compound, source, unit cell volume
"CeOs4As12 (filled skutterudite, Im-3, Z = 2)", measured, "619.5 Å³, or 18.22 Å³ per atom"
"C8H8OS2 (P-1, 38 atoms per cell, 123 K, diffraction)", measured, "401.2 Å³, or 10.56 Å³ per atom"
"CsBr (cubic CsCl type, Pm-3m, Z = 1, quoted experimental value)", measured, "78.95 Å³, or 39.48 Å³ per atom"
"Cr2Te3 (trigonal Cr2S3 type, P-31c, Z = 4, second of three samples)", measured, "482 Å³, or 24.10 Å³ per atom"
"AlP (cubic, F-43m, Z = 4)", measured, "162 Å³, or 20.25 Å³ per atom"
"C16H23N3O6 (P1, 48 atoms per cell, 120 K, diffraction)", measured, "423.7 Å³, or 8.83 Å³ per atom"
"Li2Ca2Ta3O10 (I4/mmm, Z = 2, diffraction)", measured, "402.9 Å³, or 11.85 Å³ per atom"
"Sr(PPd)2 (I4/mmm, 10 atoms per cell)", measured, "174.8 Å³, or 17.48 Å³ per atom"
"LaPtMg (ZrNiAl type, P-62m, Z = 3)", measured, "209.9 Å³, or 23.33 Å³ per atom"
"UTl3 (fcc reflections; Cu3Au type suggested, Pm-3m, 4 atoms per cell, X-ray diffraction)", measured, "102.2 Å³, or 25.54 Å³ per atom"
"Ta6Ni8Be15 (G phase, Mg6Cu16Si7 type, Fm-3m, Z = 4)", measured, "1218 Å³, or 10.50 Å³ per atom"
"MgCu2 (cubic Laves, MgCu2 type, Fd-3m, 24 atoms per cell)", measured, "350.4 Å³, or 14.60 Å³ per atom"
"Ca5(AsO4)3F (apatite, P63/m, Z = 2)", measured, "566.3 Å³, or 13.48 Å³ per atom"
"CSeN (P212121, 24 atoms per cell, 125 K, diffraction)", measured, "508 Å³, or 21.17 Å³ per atom"
"HgBa2CaCu2O6 (tetragonal Hg-1212, P4/mmm, Z = 1)", measured, "187.7 Å³, or 15.64 Å³ per atom"
"CaPd2 (C15, Fd-3m, 24 atoms per cell)", measured, "448 Å³, or 18.67 Å³ per atom"
"Cr2FeO4 (Fd-3m, Z = 8, diffraction)", measured, "587.7 Å³, or 10.50 Å³ per atom"
"NiTe2 (CdI2 type, P-3m1, Z = 1, second preparation, X-ray powder diffraction)", measured, "69.27 Å³, or 23.09 Å³ per atom"
"BaZrN2 (P4/nmm, Z = 2, powder, diffraction)", measured, "145.3 Å³, or 18.16 Å³ per atom"
"Cs3Ga2F9 (P63cm, 84 atoms per cell, diffraction)", measured, "1531 Å³, or 18.22 Å³ per atom"
"LuCuS2 (Pnma, 16 atoms per cell, diffraction)", measured, "321 Å³, or 20.06 Å³ per atom"
"Mg12Ce (Mg12Ce(I), Mn12Th type, I4/mmm, 26 atoms per cell, X-ray diffraction)", measured, "636.4 Å³, or 24.48 Å³ per atom"
"Cs3Al2F9 (P63/mmc, 28 atoms per cell, 295 K, diffraction)", measured, "498.5 Å³, or 17.80 Å³ per atom"
"ScRh3C (filled Cu3Au type, Pm-3m, 5 atoms per cell, slightly carbon-deficient ScRh3C1-x, in equilibrium with Rh and C)", measured, "64.82 Å³, or 12.96 Å³ per atom"